Calculated properties

Formula; Space group; System; Method; Remark; Result; experimental value
LaHfTaO6; P312; -; PBE; -; harmonic mean of the directional hole effective masses 2.148 m0; -
Li2Cd2In; R-3m; -; r2SCAN, from the optical spectrum; -; Drude plasma frequency 7.20 eV; -
Th₂NiC₃; Immm; -; r2SCAN; -; "volumetric mass density 10.14 g/cm3; crystal binding energy relative to isolated atoms 6.70 eV per atom; DOS(EF) 0.53 per eV per atom"; -
NiScF6; C2; -; r2SCAN+U; -; net magnetic moment μ 0.12 Bohr magnetons per atom; -
Li₃BaMg; C2; -; r2SCAN; -; "largest atom-resolved magnetic moment 0.12 μ_B; μ0M 0.04 T; abs((N_↑ − N_↓)/(N_↑ + N_↓)) at EF 7 %"; -
beta-ThCl₄; -; nonmagnetic calculation; r2SCAN+rVV10; -; compression modulus 41 GPa; -
KMg₂AlS₄; I4̄2m; -; r2SCAN; -; "volumetric mass density 2.18 g/cm3; crystal binding energy relative to isolated atoms 3.96 eV per atom"; -
ThIr₃Si₂; Imma; -; r2SCAN; -; "volumetric mass density 14.52 g/cm3; E_hull (compound itself excluded from the hull) 31 meV atom⁻¹; crystal binding energy relative to isolated atoms 7.13 eV per atom; DOS(EF) 0.22 per eV per atom"; -
BiSb₃Se₂Te₄; Cm; 2D sheet, layer number N = 1; PBE+D3(BJ); -; surface ionization potential (IP) 4.99 eV; -
AuCu4Al5; Cm; (010) surface, 4.1 Å film; EAM (force field); -; E_surf 1.14 J m⁻²; -
MgCdGe₂O₆; R3; -; PBEsol; -; "harmonic mean of the directional hole effective masses 2.122 m0; shear modulus (VRH average) 74.84 GPa; Young's modulus (Voigt–Reuss–Hill average) 195.3 GPa; max. Γ phonon freq. (computed cell) 678.3 cm-1; E_mix (ref. CdGeO₃ and MgGeO₃, both R3̄) 13.60 meV atom⁻¹; ν_VRH 0.305"; -
Lu₂NiSn₆; Cmmm; -; r2SCAN+rVV10; -; "average C_abs/V of a small sphere in water (λ = 700–1350 nm) 4.0 μm² per μm³; average C_abs/V of a small sphere in water (λ = 400–700 nm) 12.6 μm² per μm³"; -
KTaO₃; Pm3̄m; -; r2SCAN+rVV10; -; volume per atom 12.7 Å³/atom; volume = 12.69 Å³/atom (298 K, diffraction)
V₅Ga₃; I4/mcm; double counting: fixed, kelvin: 600; PBEsol+DMFT at 600 K with a fixed double counting; -; minimum of the magnetic-ion character at the VBM and at the CBM (DMFT, 0 if gapless or if the gap is set by a wide band) 0.0 %; -
YbRh2Ge2; I4/mmm; -; phonons alone in PBEsol, at 300 K; -; 300 K mean free path of conduction electrons 12.6 nm; -
RbGeBr₃; R3m; -; r2SCAN+rVV10 with independent particles and HSE06's gap; -; "independent-particle electronic dielectric constant 5.50; polarization-dependent absorption edge shift 0.11 eV; linear absorption coefficient at a wavelength of 589 nm 7.83 per μm"; -
Mg2PCl; Pna21; -; r2SCAN+rVV10; -; net magnetic moment μ 0.00 Bohr magnetons per atom; -
CuGaI₄; C2/m; 2D sheet, 3 ML; PBE+D3(BJ); -; energy of cleavage 0.27 J m⁻²; -
Ba₂PtBi; Fm3̄m; -; r2SCAN; -; net magnetic moment μ 0.10 Bohr magnetons per atom; -
orthorhombic Y₂TiO₅; Pnma; -; r2SCANh; -; calculated Eg 4.86 eV; -
TiPtSSe₃; P3m1; -; PBE; -; electronic DOS in a window of about ±0.2 eV centered on the Fermi energy 0.304 states/eV per atom; -
monoclinic AlNbO₄; -; -; SCAN; -; calculated Eg 4.10 eV; -
Li2AgAl; F-43m; -; LDA; -; calculated Eg 0.00 eV; -
BiSb₃Se₄Te₂; -; neutral vacant Sb site (site 3 of 3) in a sheet, 20-atom simulation cell; HSE06; doubtful: the moment doesn't fit the electron count, so bands are partly filled on this k-mesh; "calculated largest gap near EF 0.660 eV; calculated occupied-unoccupied gap 0.000 eV; total spin moment ms of the cell 1.498 μ_B; maximum local spin moment 0.133 μ_B"; -